DFT results

GaP was studied in PBEsol (remark: without LO-TO splitting), where its ω_max(Γ) equals 357 cm⁻¹. In the lab, it shows a highest zone-centre phonon of 364.8 cm⁻¹ (far-infrared ellipsometry).
ordered PbS0.5Se0.5 (P3m1) was studied in PBEsol, where its lowest zone-center optical phonon frequency (negative if imaginary) equals 32.79 cm⁻¹.
Ag2Cr2O7 (C2/m) was studied in r²SCAN+rVV10, where its ρ equals 4.65 g/cm3, its energy above the lowest-energy combination of other phases equals 7 meV atom⁻¹ and its cohesive energy equals 4.47 eV per atom. Experiment gives Ag2Cr2O7 (P-1) a density of 4.77 g/cm³ (triclinic).
ZrTi2C3 (P-3m1) was studied in r²SCAN, where its mean atomic volume equals 11 Å^3/atom.
Within PBEsol, LaPtCu (P63/mmc) is found to have a ρ of 10.60 g/cm3 and a total density of states (TDOS) at EF of 0.60 per eV per atom.
RhCd2 (P4/mmm) was studied in anisotropic Eliashberg theory in PBEsol, where its superconducting transition temperature from anisotropic Eliashberg theory equals 0.0 K.
Within PET-OMAD-S (machine-learned potential), ordered NaI0.25Cl0.75 (Pm-3m) is found to have a bulk modulus K of 22 GPa.
Na3LuSb2F12 (Pc) was studied in G0W0 with spin-orbit coupling, where its calculated E_gap equals 7.7 eV.
Tl2NiSe2 (Pbam) was studied in r²SCAN+rVV10, for the best-conducting or the mean polarisation, where its photon energy at which the interband ε2 reaches 1 for the best-conducting or the mean polarization equals 0.63 eV.
Within r²SCAN with spin-orbit coupling, CsAuSe2 (P4/mbm) is found to have a r2SCAN spin splitting at the valence band maximum of 0.000 meV, a Rashba spin-orbit coupling strength at the top of the valence band in r2SCAN of 0.00 eV Å, a spin splitting at the bottom of the conduction band with the r2SCAN meta-GGA of 0.000 meV, a r²SCAN conduction-band-edge Rashba constant of 0.00 eV Å and a valley splitting energy at the top of the valence band with the r2SCAN meta-GGA of 0.000 meV.
Ru3SiO8 (Immm) was studied in PBEsol, where its enthalpy of formation equals -1.5 eV per atom.
BaNi2Ge2 (Pnma) was studied in PBEsol, where its mean linear thermal expansion coefficient at 300 K (full QHA, PBEsol) equals 12.6 ppm/°C and its magnitude ratio of negative to positive mode contributions to the CTE at 300 K (PBEsol) equals 0.0 %.